crystal & space group & functional & result & measured \\
\hline
YFeNi & Imma, No. 74 & r2SCAN & ωp 3.60 eV; root-mean-square Fermi velocity 3.33 ×10⁵ m/s; electrical resistivity times electron MFP 13.7 ×10⁻¹⁶ Ω m²; lowest Drude plasma frequency 3.47 eV; ωp,max 3.68 eV; ρλ along the most favorable axis 12.6 ×10⁻¹⁶ Ω m² & - \\
WCo2Ni & I4/mmm & r2SCAN & ωp 3.87 eV; root-mean-square Fermi velocity 3.22 ×10⁵ m/s; electrical resistivity times electron MFP 11.9 ×10⁻¹⁶ Ω m²; lowest Drude plasma frequency 3.60 eV; ωp,max 4.35 eV; ρλ along the most favorable axis 8.43 ×10⁻¹⁶ Ω m² & - \\
Pt3Sn4 & R-3m, No. 166 & r2SCAN & ωp 6.09 eV; root-mean-square Fermi velocity 9.93 ×10⁵ m/s; electrical resistivity times electron MFP 13.5 ×10⁻¹⁶ Ω m²; lowest Drude plasma frequency 4.60 eV; ωp,max 6.72 eV; ρλ along the most favorable axis 11.2 ×10⁻¹⁶ Ω m² & - \\
Fe5Pd5Pt2 & C2/m, No. 12 & r2SCAN & ωp 4.68 eV; root-mean-square Fermi velocity 4.50 ×10⁵ m/s; electrical resistivity times electron MFP 14.0 ×10⁻¹⁶ Ω m²; lowest Drude plasma frequency 4.46 eV; ωp,max 4.94 eV; ρλ along the most favorable axis 13.1 ×10⁻¹⁶ Ω m² & - \\
Y3RuSi2 & Pnma & r2SCAN & ωp 1.98 eV; root-mean-square Fermi velocity 2.63 ×10⁵ m/s; electrical resistivity times electron MFP 35.8 ×10⁻¹⁶ Ω m²; lowest Drude plasma frequency 1.05 eV; ωp,max 3.09 eV; ρλ along the most favorable axis 15.7 ×10⁻¹⁶ Ω m² & - \\
La5Ge2Te2 & Cmce & r2SCAN+rVV10 & ωp 1.82 eV; root-mean-square Fermi velocity 2.21 ×10⁵ m/s; electrical resistivity times electron MFP 35.2 ×10⁻¹⁶ Ω m²; lowest Drude plasma frequency 1.64 eV; ωp,max 2.03 eV; ρλ along the most favorable axis 30.2 ×10⁻¹⁶ Ω m² & - \\
Y2PtZn5 & Cmcm, No. 63 & r2SCAN & ωp 3.77 eV; root-mean-square Fermi velocity 5.01 ×10⁵ m/s; electrical resistivity times electron MFP 18.4 ×10⁻¹⁶ Ω m²; lowest Drude plasma frequency 2.62 eV; ωp,max 4.97 eV; ρλ along the most favorable axis 11.1 ×10⁻¹⁶ Ω m² & - \\
LaZn2Ga2 & I4/mmm & r2SCAN & ωp 5.54 eV; root-mean-square Fermi velocity 8.51 ×10⁵ m/s; electrical resistivity times electron MFP 14.1 ×10⁻¹⁶ Ω m²; lowest Drude plasma frequency 4.65 eV; ωp,max 5.94 eV; ρλ along the most favorable axis 12.7 ×10⁻¹⁶ Ω m² & - \\
Ta2S & P4/nmm & r2SCAN+rVV10 & ωp 3.46 eV; root-mean-square Fermi velocity 3.52 ×10⁵ m/s; electrical resistivity times electron MFP 17.5 ×10⁻¹⁶ Ω m²; lowest Drude plasma frequency 2.63 eV; ωp,max 3.81 eV; ρλ along the most favorable axis 14.4 ×10⁻¹⁶ Ω m² & - \\
Sc2Zr4In3C3 & C2/c, No. 15 & r2SCAN & ωp 3.53 eV; root-mean-square Fermi velocity 4.34 ×10⁵ m/s; electrical resistivity times electron MFP 18.7 ×10⁻¹⁶ Ω m²; lowest Drude plasma frequency 1.41 eV; ωp,max 4.23 eV; ρλ along the most favorable axis 13.4 ×10⁻¹⁶ Ω m² & - \\
4H-niobium diselenide & - & r2SCAN+rVV10 & ωp 2.90 eV; root-mean-square Fermi velocity 3.50 ×10⁵ m/s; electrical resistivity times electron MFP 23.8 ×10⁻¹⁶ Ω m²; lowest Drude plasma frequency 0.95 eV; ωp,max 3.49 eV; ρλ along the most favorable axis 16.5 ×10⁻¹⁶ Ω m² & NbSe2 (P63/mmc): plasma energy = 1.21 eV (along c, conductivity sum rule to 8) \\
Ti3Ta2Mn3 & Immm & r2SCAN & ωp 4.58 eV; root-mean-square Fermi velocity 3.43 ×10⁵ m/s; electrical resistivity times electron MFP 8.84 ×10⁻¹⁶ Ω m²; lowest Drude plasma frequency 3.23 eV; ωp,max 5.79 eV; ρλ along the most favorable axis 5.58 ×10⁻¹⁶ Ω m² & - \\
V2NiPd8 & C2/m, No. 12 & r2SCAN & ωp 3.21 eV; root-mean-square Fermi velocity 2.98 ×10⁵ m/s; electrical resistivity times electron MFP 16.4 ×10⁻¹⁶ Ω m²; lowest Drude plasma frequency 3.02 eV; ωp,max 3.52 eV; ρλ along the most favorable axis 14.0 ×10⁻¹⁶ Ω m² & - \\
Ce2Ni5B4 & C2/m, No. 12 & r2SCAN & ωp 1.52 eV; root-mean-square Fermi velocity 1.22 ×10⁵ m/s; electrical resistivity times electron MFP 28.7 ×10⁻¹⁶ Ω m²; lowest Drude plasma frequency 1.40 eV; ωp,max 1.60 eV; ρλ along the most favorable axis 25.3 ×10⁻¹⁶ Ω m² & - \\
SrIr2Ga9 & P6/mmm, No. 191 & r2SCAN & ωp 3.21 eV; root-mean-square Fermi velocity 7.23 ×10⁵ m/s; electrical resistivity times electron MFP 35.0 ×10⁻¹⁶ Ω m²; lowest Drude plasma frequency 3.03 eV; ωp,max 3.54 eV; ρλ along the most favorable axis 29.4 ×10⁻¹⁶ Ω m² & - \\
Zr3Zn4In2 & C2/m, No. 12 & r2SCAN & ωp 3.35 eV; root-mean-square Fermi velocity 4.37 ×10⁵ m/s; electrical resistivity times electron MFP 20.3 ×10⁻¹⁶ Ω m²; lowest Drude plasma frequency 2.51 eV; ωp,max 4.46 eV; ρλ along the most favorable axis 13.4 ×10⁻¹⁶ Ω m² & - \\
Ca2RhCu3Ge4 & P-4m2 & r2SCAN & ωp 5.10 eV; root-mean-square Fermi velocity 6.21 ×10⁵ m/s; electrical resistivity times electron MFP 12.7 ×10⁻¹⁶ Ω m²; lowest Drude plasma frequency 3.22 eV; ωp,max 5.82 eV; ρλ along the most favorable axis 9.74 ×10⁻¹⁶ Ω m² & - \\
La2MgPt2 & P4/mbm, No. 127 & r2SCAN & ωp 3.64 eV; root-mean-square Fermi velocity 4.38 ×10⁵ m/s; electrical resistivity times electron MFP 17.1 ×10⁻¹⁶ Ω m² & - \\
NiPt & P2/m & r2SCAN & ωp 5.19 eV; root-mean-square Fermi velocity 4.61 ×10⁵ m/s; electrical resistivity times electron MFP 10.2 ×10⁻¹⁶ Ω m²; lowest Drude plasma frequency 4.31 eV; ωp,max 6.44 eV; ρλ along the most favorable axis 6.54 ×10⁻¹⁶ Ω m² & - \\
Zr4AlC2Bi & P-6m2, No. 187 & r2SCAN & ωp 4.08 eV; root-mean-square Fermi velocity 6.46 ×10⁵ m/s; electrical resistivity times electron MFP 19.7 ×10⁻¹⁶ Ω m²; lowest Drude plasma frequency 1.55 eV; ωp,max 4.87 eV; ρλ along the most favorable axis 14.0 ×10⁻¹⁶ Ω m² & - \\
Pd2InSb & P21/c & r2SCAN & ωp 4.21 eV; root-mean-square Fermi velocity 7.31 ×10⁵ m/s; electrical resistivity times electron MFP 21.0 ×10⁻¹⁶ Ω m²; lowest Drude plasma frequency 3.90 eV; ωp,max 4.43 eV; ρλ along the most favorable axis 19.1 ×10⁻¹⁶ Ω m² & - \\
Y3SnN2 & P6_3/mmc, No. 194 & r2SCAN & ωp 3.64 eV; root-mean-square Fermi velocity 6.87 ×10⁵ m/s; electrical resistivity times electron MFP 26.1 ×10⁻¹⁶ Ω m²; lowest Drude plasma frequency 1.86 eV; ωp,max 4.26 eV; ρλ along the most favorable axis 19.2 ×10⁻¹⁶ Ω m² & - \\
CrRh2Zn & P4/mmm, No. 123 & r2SCAN & ωp 3.14 eV; root-mean-square Fermi velocity 3.02 ×10⁵ m/s; electrical resistivity times electron MFP 17.7 ×10⁻¹⁶ Ω m²; lowest Drude plasma frequency 1.96 eV; ωp,max 3.59 eV; ρλ along the most favorable axis 13.6 ×10⁻¹⁶ Ω m² & - \\
TiNbMo4 & Cmmm & r2SCAN & ωp 6.32 eV; root-mean-square Fermi velocity 6.70 ×10⁵ m/s; electrical resistivity times electron MFP 8.69 ×10⁻¹⁶ Ω m²; lowest Drude plasma frequency 5.06 eV; ωp,max 6.88 eV; ρλ along the most favorable axis 7.40 ×10⁻¹⁶ Ω m² & - \\